DFT results

Task: estimate the DFT (PBEsol) result for Ga3BP4 in P-43m, #215.
Answer: linear CTE α_avg (300 K) 4.854 10⁻⁶/K, overall Grueneisen parameter (T = 300 K) 0.752, Cp at 300 K 165.04 J/(mol K), entropy S at T = 298.15 K 178.40 J/(mol K) and birefringence n∥ − n⊥ relative to the optic axis 0.000

Task: estimate the PET-MAD, harmonic (on a structure that the potential relaxed and DFT didn't) result for SrHgSeS in Cm, #8 (element: Sr).
Answer: upper-to-lower edge frequency ratio of the lowest phonon band gap (machine-learning potential, 1 if no gap) 1.08, zero-point vibrational energy (ZPVE) from a machine-learning interatomic potential 24.6 meV per atom, S_vib (298 K, MLIP) 173.6 J/(mol K), constant-volume heat capacity CV at 298 K (MLIP, harmonic approximation) 95.2 J/(mol K) and strontium phonon band centre from a machine-learned interatomic potential 110 cm-1

Task: estimate the a learned potential, quasi-harmonic to first order, at constant pressure, on a structure that the potential relaxed and DFT didn't result for La4As3 in I-43d, #220.
Answer: MLIP-predicted specific heat at constant pressure at 300 K 172.2 J/(mol K)

Task: estimate the PBEsol, quasi-harmonic to first order, at constant pressure, with the electrons' part, if any result for CeRh4B4 in P42/nmc, #137.
Answer: isobaric heat capacity Cp at 300 K (PBEsol) 191.7 J/(mol K)

Measurements on TiS (P63/mmc) find a heat capacity of 11.495 cal/(mol K) (298 K).
Q: What does PET-OMAD-S (machine-learned potential) give for NiAs-type TiS?
A: The minimum optical phonon frequency ω_min at the Γ point (imaginary modes negative) is 238.3 cm-1, the linear CTE α_avg (300 K) is 11.54 10⁻⁶/K, the linear thermal expansion coefficient perpendicular to the c axis at 300 K is 17.27 10⁻⁶/K, the CTE ∥ c at 300 K is 0.082 10⁻⁶/K, the overall Grueneisen parameter (T = 300 K) is 1.859 and the Cp at 300 K is 44.04 J/(mol K).

When TiC (Fm-3m) is measured, the linear thermal expansion coefficient is 7.4 10⁻⁶/K (mean value), the heat capacity is 34.3 J/(mol K) (298 K) and the standard entropy is 24.27 J/(mol K) (298 K).
Task: estimate the DFT (PBEsol) result for rock-salt TiC.
Answer: linear CTE α_avg (300 K) 5.565 10⁻⁶/K, overall Grueneisen parameter (T = 300 K) 1.565, Cp at 300 K 34.18 J/(mol K) and entropy S at T = 298.15 K 23.80 J/(mol K)

Task: estimate the DFT (PBEsol) result for KLiS in P4/nmm, #129.
Answer: entropy S at T = 298.15 K 86.82 J/(mol K)

Q: What does PET-OMAD-S (machine-learned potential) give for IrPt3 in Pm-3m, #221?
A: The linear CTE α_avg (300 K) is 6.511 10⁻⁶/K, the overall Grueneisen parameter (T = 300 K) is 2.128, the Cp at 300 K is 97.60 J/(mol K) and the entropy S at T = 298.15 K is 153.52 J/(mol K).

Q: What does PET-MAD, anharmonic (SCPH), at 300 K, on a structure that the potential relaxed and DFT didn't give for suredaite (PbSnS3) (temperature: 300)?
A: The volume at 300 K from SCPH with a machine-learned potential is 24.66 Å³ per atom and the SCPH vibrational entropy S_vib at 300 K (MLIP) is 177.0 J/(mol K).

Task: estimate the PET-MAD, harmonic, on a structure that the potential relaxed and DFT didn't result for ordered Ba0.5Sr0.5AuSb in P-6m2, #187.
Answer: upper-to-lower edge frequency ratio of the lowest phonon band gap (machine-learning potential, 1 if no gap) 1.12, zero-point vibrational energy (ZPVE) from a machine-learning interatomic potential 16.6 meV per atom and S_vib (298 K, MLIP) 146.1 J/(mol K)

Task: estimate the DFT (PBEsol) result for AlInP2 in P-4m2.
Answer: linear CTE α_avg (300 K) 3.658 10⁻⁶/K, overall Grueneisen parameter (T = 300 K) 0.531, Cp at 300 K 86.84 J/(mol K) and entropy S at T = 298.15 K 106.76 J/(mol K)

Task: estimate the PET-OMAD-S (machine-learned potential) result for ordered Zr0.5Ti0.5NiSn in P-4m2, #115.
Answer: linear CTE α_avg (300 K) 9.184 10⁻⁶/K, overall Grueneisen parameter (T = 300 K) 1.554, Cp at 300 K 70.77 J/(mol K) and entropy S at T = 298.15 K 91.77 J/(mol K)

Task: estimate the a learned potential, harmonic, on a structure that the potential relaxed and DFT didn't result for K2NbO3(OH) in Cm, #8.
Answer: upper-to-lower edge frequency ratio of the lowest phonon band gap (machine-learning potential, 1 if no gap) 1.06, zero-point vibrational energy (ZPVE) from a machine-learning interatomic potential 87.9 meV per atom and S_vib (298 K, MLIP) 168.0 J/(mol K)

Task: estimate the DFT (PBEsol) result for MgAg2Al in Fm-3m, #225.
Answer: minimum optical phonon frequency ω_min at the Γ point (imaginary modes negative) 93.58 cm-1, linear CTE α_avg (300 K) 19.63 10⁻⁶/K, overall Grueneisen parameter (T = 300 K) 2.324, Cp at 300 K 98.56 J/(mol K) and entropy S at T = 298.15 K 148.36 J/(mol K)

In the lab, Ti (P63/mmc) at ambient pressure shows a standard entropy of 30.29 J/(mol K) (298 K).
Q: What does DFT (PBEsol) give for Ti in P6/mmm (at 6 GPa)?
A: The entropy S at T = 298.15 K is 28.77 J/(mol K).

Task: estimate the PBEsol, quasi-harmonic to first order, at constant pressure, with the electrons' part, if any result for TlCu3Te3 in Immm.
Answer: isobaric heat capacity Cp at 300 K (PBEsol) 176.4 J/(mol K)

Q: What does r2SCAN, harmonic, at constant volume give for LuNiSi3 in Cmmm, #65 (element: Ni)?
A: The r2SCAN harmonic phonon heat capacity at 298 K is 108.5 J/(mol K).

When ZnSe (F-43m) is measured, the Grüneisen parameter is 0.75 (high-temperature value, thermal expansion) and the heat capacity is 49 J/(mol K) (300 K). When ZnSe (cubic, F-43m) is measured, the linear thermal expansion coefficient is 7 10⁻⁶/K. When ZnSe (sphalerite, F-43m) is measured, the linear thermal expansion coefficient is 7.8 10⁻⁶/K and the linear thermal expansion coefficient is 7.2 10⁻⁶/K.
Q: What does DFT (PBEsol) give for wurtzite ZnSe in P63mc, #186?
A: The minimum optical phonon frequency ω_min at the Γ point (imaginary modes negative) is 50.94 cm-1, the linear CTE α_avg (300 K) is 7.087 10⁻⁶/K, the linear thermal expansion coefficient perpendicular to the c axis at 300 K is 7.327 10⁻⁶/K, the CTE ∥ c at 300 K is 6.605 10⁻⁶/K, the overall Grueneisen parameter (T = 300 K) is 0.788 and the Cp at 300 K is 47.54 J/(mol K).

Q: What does PBEsol, quasi-harmonic to first order, at constant pressure give for TmTl7 in Fm-3m?
A: The isobaric heat capacity Cp at 300 K (PBEsol) is 211.2 J/(mol K).

Task: estimate the PBEsol+DMFT at 600 K result for 4H-BaRhO3 in P63/mmc.
Answer: percentage of magnetic-ion-derived states at the poorer edge of the DMFT gap Eg, reported as 0 if Eg is zero or set by a wide band 0.0 % and electronic heat capacity coefficient by DMFT 22.5 mJ/(mol K²)

Task: estimate the PBEsol, harmonic result for Pb3Ta4O13 in R3m, #160 (element: Pb).
Answer: ratio of upper to lower edge frequency of the lowest phonon band gap (PBEsol, 1 if no gap) 1, phonon zero-point energy (ZPE) with the PBEsol functional 58.5 meV per atom, vibrational entropy at 298 K (PBEsol) 504 J/(mol K), Pb-projected mean phonon frequency from PBEsol 73 cm-1, mean force constant of Pb (PBEsol) 112 N/m and 1D u_rms (Pb, 0 K, PBEsol) 0.039 Å

Q: What does DFT (PBEsol) give for ordered LaSb0.25P0.75 in Pm-3m, #221?
A: The linear CTE α_avg (300 K) is 10.23 10⁻⁶/K, the overall Grueneisen parameter (T = 300 K) is 1.573, the Cp at 300 K is 48.32 J/(mol K) and the entropy S at T = 298.15 K is 72.62 J/(mol K).

Q: What does PET-OMAD-S (machine-learned potential) give for AuCu3-type ScGa3?
A: The minimum optical phonon frequency ω_min at the Γ point (imaginary modes negative) is 123.8 cm-1, the linear CTE α_avg (300 K) is 19.26 10⁻⁶/K, the overall Grueneisen parameter (T = 300 K) is 1.883, the Cp at 300 K is 98.28 J/(mol K) and the entropy S at T = 298.15 K is 142.56 J/(mol K).

Task: estimate the PET-OMAD-S (machine-learned potential) result for TlYS2 in R-3m.
Answer: entropy S at T = 298.15 K 158.20 J/(mol K)